Within HSE06 hybrid DFT, NaCuF4 (I4/mcm) is found to have a calculated direct gap E_g^dir of 4.02 eV. The (100) surface of PbPo (Fm-3m) was studied in r²SCAN+rVV10, where its VBM depth below vacuum equals 4.6 eV. Within DFT (PBE), GdScS3 (Pnma) is found to have a calculated density of 4.57 g/cm³, a formation energy ΔE_cp relative to the most competing phases of 2 meV/atom and a cohesive energy (E_coh) of 5.42 eV atom⁻¹. Ga2SeS (P3m1) (ε_biax = -4.5% in the (0001) plane) was studied in r²SCAN+rVV10, where its average electron effective mass equals 0.46 m_e. Within r²SCAN+rVV10, SrSnBi2 (P4/mmm) is found to have a formation energy of -0.5 eV atom⁻¹. Within r2SCAN meta-GGA, LiAuTe (Cmcm) is found to have a clamped-ion permittivity ε_∞ computed with the r2SCAN functional of 6.43. As measured, CaCu3Ti4O12 (Im-3) has a highest zone-centre phonon of 761 cm⁻¹ (powder, Raman scattering at room temperature). quadruple perovskite CaCu3Ti4O12 was studied in harmonic phonons (r²SCAN+U, with PBEsol's Born charges), where its softest zone-centre optic mode frequency (r²SCAN+U, negative when imaginary) equals 108 cm⁻¹, its ω_max(Γ) (r2SCAN+U, no LO-TO splitting) equals 731 cm⁻¹, its lowest vibrational frequency among modes that double the unit cell (r2SCAN with Hubbard U, negative for an unstable mode) equals 111 cm⁻¹, its lowest phonon frequency ω_min in r2SCAN+U (negative if imaginary, otherwise set to 0) equals 0 cm⁻¹, its highest lattice vibrational frequency from r2SCAN with a Hubbard U correction equals 763 cm⁻¹ and its ⟨ω_ph⟩ (r2SCAN+U) equals 358 cm⁻¹. Within r2SCAN meta-GGA, Rb2ThO3 (C2/m) (temperature: 300) is found to have a maximum directional lattice thermal conductivity at 300 K from the Boltzmann transport equation with r2SCAN of 1.91 W/m-K, a lattice contribution to the thermal conductivity along the least conducting axis at 300 K, calculated by solving the BTE with the r²SCAN functional of 1.01 W/m-K, a lattice thermal conductivity anisotropy ratio κ_max/κ_min at 300 K (BTE, r2SCAN) of 1.89, an average lattice thermal conductivity κ_L at 300 K without isotope scattering (Boltzmann transport equation, r2SCAN) of 1.45 W/m-K, a mean phonon Γ/ω at 300 K (r2SCAN BTE) of 3.8 % and a fraction of the phonon thermal conductivity carried by interband tunneling at 300 K (r2SCAN BTE) of 17 %. When LaSe (Fm-3m) is measured, the volume is 27.65 Å³/atom (diffraction). Within DFT (PBE), NaCl-type LaSe is found to have a mean atomic volume of 29 A^3/atom. Within r²SCAN, from the optical spectrum, YRu2SiC (Cmcm) is found to have an ω_p,intra of 3.46 eV. Within PBE0, CsFeO2 (I-42d) is found to have a calculated direct gap E_g^dir of 5.66 eV and a calculated density of 4.94 g/cm³. Experiment gives unstrained SiC (3C, F-43m) a hole mass of 0.45 m_e. Within GFN1-xTB (tight binding), zinc blende SiC (-3.6% biaxial strain in (001), no Poisson relaxation) (remark: doubtful) is found to have a hole effective mass (harmonic mean over directions) of 0.749 m_e. TiCu (P4/mmm) (at the lattice parameters of TiGa) was studied in DFT (PBEsol), where its magnetic moment equals 0.0 μB per atom. pyrite-type OsSe2 was studied in PET-OMAD-S (machine-learned potential), where its VRH shear modulus G equals 98.42 GPa, its aggregate Young's modulus Y (VRH) equals 244.9 GPa, its elastic constant C11 equals 325.0 GPa, its elastic constant C12 equals 76.72 GPa, its elastic constant C44 equals 84.22 GPa and its isotropic Poisson ratio (VRH) equals 0.244. Si5Sn (R32) was studied in DFT (PBEsol), where its frequency of the lowest Γ-point optical mode (negative values denote imaginary frequencies) equals 79.42 cm⁻¹. Within DFT (PBEsol), Ag2Ga3 (P-3m1) is found to have a mean density of states in a window of roughly ±0.2 eV centred on E_F of 0.369 states/eV per atom, an elastic constant C11 of 84.21 GPa, an elastic constant C12 of 82.01 GPa, an elastic constant C13 of 66.38 GPa, an elastic constant C33 of 90.31 GPa and an elastic constant C44 of -1.00 GPa. Within HSE06 hybrid DFT, InVO4-V is found to have a calculated band gap of 3.0 eV. Within r2SCAN meta-GGA, Ag7Cr2F9 (P-3) is found to have a mean atomic volume of 15 A^3/atom. Within optB88-vdW, rock salt NaCl (Fm-3m) (ε_biax = +1.5% in the (001) plane) is found to have a frequency of the lowest Γ-point optical mode (negative values denote imaginary frequencies) of 156.2 cm⁻¹. CrSi2O5 (Imma) was studied in r²SCAN+U, where its mean atomic volume equals 20 A^3/atom. rock salt HfC was studied in RPBE, where its mean atomic volume equals 13 A^3/atom. Bi2VTe4 (R-3m) was studied in r²SCAN+rVV10, where its magnetic moment equals 0.4 μB per atom. Within HSE06 hybrid DFT, LiRhTiO4 (Pmc21) is found to have a calculated direct gap E_g^dir of 2.41 eV. Within r²SCAN with independent particles and HSE06's gap, GeSiP2 (R3m) (gap: HSE06, wavelength: 589, thickness: 500) is found to have an ε_∞ (IPA) of 8.83. Within r2SCAN meta-GGA, Ni2Zn3Ge (Fd-3m) is found to have a magnetic moment of 0.0 μB per atom. Within PET-MAD-S 1.6 (machine-learned potential), MgZnSe2 (R-3m) is found to have an elastic constant C44 of 29.59 GPa, an isotropic Poisson ratio (VRH) of 0.307, a longitudinal sound velocity v_l (polycrystalline) of 4.671 km/s, a transverse sound velocity v_t of the polycrystalline aggregate of 2.466 km/s and a Debye temperature from elastic wave velocities of 303.7 K. Experiment gives LiMnAs (LiMnP type, P4/nmm) a density of 4.02 g/cm³ (measured density). Within r2SCAN meta-GGA, LiMnAs (P-62m) is found to have a calculated density of 4.48 g/cm³ and a cohesive energy (E_coh) of 3.17 eV atom⁻¹. Within r²SCAN+rVV10, Cu5ScSe4 (I-4) is found to have a calculated density of 6.05 g/cm³, a formation energy ΔE_cp relative to the most competing phases of 108 meV/atom and a cohesive energy (E_coh) of 4.07 eV atom⁻¹. A sheet of PbHgTe2 (R3m) (3-layer stack) was studied in PBE+D3(BJ), where its energy of cleavage equals 0.4 J/m2. When Ba2MgWO6 (Fm-3m) at ambient pressure is measured, the volume is 13.35 Å³/atom (diffraction). Within DFT (PBEsol), double perovskite Ba2MgWO6 (P = 10 GPa) is found to have a mean atomic volume of 12 A^3/atom. Measurements on unstrained C (diamond, Fd-3m) find an electronic permittivity of 5.5 (300 K) and a refractive index of 2.41 (red light). Measurements on unstrained C (graphite, P63/mmc) find a size of the birefringence of 0.5 (single crystal). C (Fd-3m) (+2% biaxial strain in the (001) plane, other dimensions held) was studied in DFT (PBEsol), where its frequency of the lowest Γ-point optical mode (negative values denote imaginary frequencies) equals 1250 cm⁻¹, its average high-frequency dielectric constant equals 5.941, its direction-averaged n(0) equals 2.438 and its extraordinary minus ordinary refractive index equals -0.046. Within r²SCAN+rVV10, AuSbF8 (P-1) is found to have a magnetic moment of 0.0 μB per atom.